| crystal | symmetry | case | functional | remark | calculated band gap Eg [eV] | experimental value |
|---|---|---|---|---|---|---|
| B2GeMgO6 | No. 148 | - | DFT-HSE06 | - | 6.66 | - |
| spinel CdIn2O4 | Fd-3m | - | HSE06@PBE | - | 2.45 | - |
| CrNbS4 | No. 187 | (0001) biaxial strain, ε∥ = +2.4%, ε⊥ = 0 | rVV10 | doubtful | 0.00 | - |
| HgN4WZn2 | No. 31 | - | DFT-HSE06 | - | 2.26 | - |
| BiCs2F6Tl | No. 225 | - | DD-RSH-CAM with spin-orbit coupling | - | 4.40 | - |
| cooperite (PtS) | - | uniaxial ε_[001] = +1%, ε⊥ = 0 | optB88-vdW | - | 0.20 | PtS (tetragonal, B17, P42/mmc): band gap 0.64 eV (polycrystal, thermal gap, p-type) |
| CdCl2-type Cl2Ni | No. 166 | - | DFT (LDA) | - | 0.60 | band gap 4.7 eV (single crystal, 100 K, photoconductivity) |
| BeGa2S4 | P-42m | - | HSEsol | - | 3.39 | - |
| InCl3 | P63/mmc | - | HSE06+D3 | - | 4.34 | - |
| ordered Mg0.5Zn0.5O | No. 166 | - | DFT-PBEsol | - | 2.55 | Mg0.5Zn0.5O (alloy): band gap 4.5 eV (film, metastable solid solution) |
| BiLiO2 | No. 99 | - | DFT-HSE06 | - | 2.28 | - |
| NaPZn | No. 129 | - | DFT-HSE06 | - | 1.78 | - |
| antifluorite Na2Po | - | - | G0W0 with spin-orbit coupling | - | 2.25 | - |
| TaMnCoAl | F-43m | +1.5% uniaxial strain along [110], other dimensions held | PW91 | doubtful: the gap is so narrow that the bands may be crossed or inverted | 0.09 | - |
| BaCO3 | R3m | +3% uniaxial strain along [0001] | HSE06@PBE | - | 6.39 | - |
| Nowotny–Juza AsLiZn | - | (001) biaxial strain, ε∥ = -3%, ε⊥ = 0 | HSE06@PBE | - | 1.45 | unstrained AsLiZn (F-43m): band gap 1.51 eV (300 K, optical absorption edge) |